[r²SCAN+rVV10 with HSE06 band edges] CaYCuTeSe2 in Cmcm, Ca-site Li, growth conditions most conducive to defect formation: formation energy at the VBM for charge state 0 = 0.82 eV, formation energy at the VBM for charge state -1 = 0.85 eV
[r²SCAN] BaAu2Sn2 in P4/nmm: E_f = -0.64 eV/atom
[r²SCAN] half-Heusler NbCoSb (remark: metallic, and in good metals electrons carry most of the heat): Pugh's ratio B/G = 2.90, speed of longitudinal sound waves = 5.33 km s⁻¹, shear sound velocity = 2.59 km s⁻¹, average elastic wave velocity vm = 2.91 km s⁻¹, θD = 334 K, minimal lattice thermal conductivity (k_min) = 0.87 W m-1 K-1
[r²SCAN] U3Cu3Sn4 in I-43d: intraband plasma frequency = 1.13 eV, Fermi-surface rms average of vF = 1.27 ×10⁵ m/s, electrical resistivity times electron MFP = 53.3 ×10⁻¹⁶ Ω m²
[r²SCAN] BaIr4In6 in I-42m: bulk modulus B0 = 110 GPa
[r²SCAN] wurtz-stannite Ag2CdGeS4, 3d core orbital of germanium, reference: germanium, in space group 227: VBM-referenced binding energy (BE) = 30.14 eV, core-level shift (CLS) = 0.78 eV, initial-state core-level shift = 0.45 eV, relaxation contribution to the binding energy shift = 0.33 eV
[GGA-PBEsol] Ti6RhPd in Pm-3, using the V6RhPd cell parameters: Hill shear modulus = 55.86 GPa, Hill-averaged Young's modulus = 156.9 GPa, elastic stiffness constant C11 = 373.3 GPa, elastic stiffness constant C12 = 223.7 GPa, elastic stiffness constant C44 = 45.87 GPa, ν (Hill average) = 0.404
[PET-OMat-S (machine-learned potential)] TiCoNiAl in Pmmm: Hill shear modulus = 58.44 GPa, Hill-averaged Young's modulus = 155.7 GPa, ν (Hill average) = 0.332, polycrystalline longitudinal sound velocity = 6.065 km s⁻¹, transverse wave speed cT in a polycrystalline solid = 3.040 km s⁻¹, Debye temperature ΘD from the average sound velocity = 435.9 K
[HSE] NbCo4Pt in F-43m, (001) biaxial strain, ε = -1.5%: magnetic moment per atom = 1.14 Bohr magnetons per atom
[r²SCAN] (01-12) Ni3Pd2 surface in R-3m, terminated by Pd over Ni: perpendicular relaxation of the outermost palladium atoms away from the slab's central plane = 0.09 Å
[r²SCAN+rVV10 shifted to the HSE06 gap] Na2TlAsBr6 in R3: absorption threshold for vertical transitions at α = 1 μm⁻¹ = 2.96 eV, theoretical optical absorption onset relative to Eg = 0.05 eV, absorption threshold for vertical transitions at α = 10 μm⁻¹ = 3.35 eV, absorption coefficient at 589 nm from direct transitions = 0.00 per μm, ideal solar cell efficiency for a 0.5 μm thick absorber with direct absorption only = 4.9 %
[r²SCAN] ZrNbW6 in P4/mmm: magnitude of the Nb quadrupole coupling constant = 5.33 MHz, highest Nb NQR frequency = 0.889 MHz
[r²SCAN + SOC] LuCuO2 in P63/mmc, electrons: thermoelectric power (TEP) at 900 K with doping of 1e+18 per cubic centimetre = -638 uV/K, thermoelectric power (TEP) at 900 K with doping of 1e+19 per cubic centimetre = -441 uV/K, thermoelectric power (TEP) at 900 K with doping of 1e+20 per cubic centimetre = -259 uV/K, thermoelectric power (TEP) at 900 K with doping of 1e+21 per cubic centimetre = -136 uV/K
[HSE] PbBe3O4 in P-62c: E_f = -2.29 eV/atom
[r²SCAN+rVV10 with HSE06 band edges] Si3Ge(210) [diamond structure (310)]/Ba3TiS5(001) heterostructure: valence band discontinuity ΔEv (positive if higher in Si3Ge) = 0.83 eV, conduction band discontinuity ΔEc (positive if higher in Si3Ge) = -0.55 eV
[r²SCAN] LaY2In2 in P4/mbm: fractional change in magnetic moment per fractional change in volume = 1.72, bulk modulus (K) = 51.6 GPa
[PET-OMat-S+D3(BJ) (machine-learned potential)] KCuTe in P63/mmc: mean atomic volume = 27.5 Å³ per atom [lab value: volume = 28.57 Å³/atom (diffraction)]
[r²SCAN] ScMg2Au in P4mm: DOS(EF) (with SOC) = 0.41 per eV per atom
[PBEsol+DMFT] WMo2VTe8 in P-6m2: maximum dynamically screened moment of a d shell in the paramagnetic state = 0.771 Bohr magnetons, maximum equal-time d-shell moment = 2.007 Bohr magnetons
[r²SCAN+U] dittmarite-type KNiPO4·H2O: c-axis electron effective mass = 23 m0
[r²SCAN] (113) LiHf3Si3 surface in C2/m: surface formation energy = 1.69 J/m2
[r²SCAN] Sc3Zn2In in P4/mmm (remark: metallic, and in good metals electrons carry most of the heat): Wiedemann–Franz electronic thermal conductivity at room temperature = 27 W m-1 K-1, Pugh's ratio B/G = 1.69, speed of longitudinal sound waves = 5.15 km s⁻¹, shear sound velocity = 2.96 km s⁻¹, average elastic wave velocity vm = 3.29 km s⁻¹, θD = 362 K, minimal lattice thermal conductivity (k_min) = 0.84 W m-1 K-1
[r²SCAN] Pr2NCl3 in Ibam: mean atomic volume = 24.3 Å³ per atom
[r²SCAN with HSE06 band edges] RhSbAs in P21/c, As-site N, growth conditions most conducive to defect formation: formation energy at the VBM for charge state 0 = 3.50 eV